Computed values

r2SCAN gives GaNi$_{5}$Si [P4/mmm, No. 123] a V/N of 11.5 Å³ per atom. r2SCAN gives Mg2V4CN [P-3m1] a V/N of 13.0 Å³ per atom. r2SCAN+U predicts that Cu$_{2}$MgP$_{2}$O$_{8}$ [P1, No. 1] has a V/N of 10.9 Å³ per atom. r2SCAN+rVV10 predicts that RuSb [Pnma, No. 62] has a V/N of 18.3 Å³ per atom. As measured, RuSb (Pnma) has a volume of 18.15 Å³/atom (diffraction). HSE06 predicts that In$_{3}$AgRh$_{2}$ [P4/mmm, No. 123] has a V/N of 17.6 Å³ per atom. r2SCAN gives TiGaSr$_{2}$S$_{5}$ [Cmc2$_{1}$, No. 36] a V/N of 22.4 Å³ per atom. r2SCAN predicts that V$_{2}$Pb$_{2}$O$_{7}$ [C2/m, No. 12] has a V/N of 16.2 Å³ per atom. When V2Pb2O7 (P21/c) is measured, the volume is 14.86 Å³/atom (diffraction). SevenNet-0 (machine-learned potential) gives β-PbO$_{2}$ [P4$_{2}$/mnm, No. 136] a V/N of 14.8 Å³ per atom. Measurements on PbO2 (P42/mnm) find a volume of 13.88 Å³/atom (diffraction). r2SCAN gives EuBi2O6 [P-31m] a V/N of 15.4 Å³ per atom. r2SCAN gives Al$_{4}$Pd$_{4}$Ca$_{3}$ [Immm, No. 71] a V/N of 19.4 Å³ per atom. r2SCAN+rVV10 gives VHf$_{3}$C$_{2}$Si$_{2}$ [P3m1, No. 156] a V/N of 14.3 Å³ per atom. r2SCAN predicts that SrPt3Tl2 [P6/mmm] has a V/N of 21.7 Å³ per atom. r2SCAN gives AuHgAg$_{2}$F$_{8}$ [P-1, No. 2] a V/N of 14.7 Å³ per atom. vdW-DF predicts that CuIrN$_{4}$ [Cmmm, No. 65] has a V/N of 11.0 Å³ per atom. MACE-MPA-0 (machine-learned potential) predicts that Sn$_{8}$RhRu$_{3}$ [P422, No. 89] (+2% biaxial strain in the (100) plane) has a V/N of 20.4 Å³ per atom. r2SCAN predicts that Cd$_{2}$Sr$_{3}$P$_{4}$ [C2/m, No. 12] has a V/N of 24.9 Å³ per atom.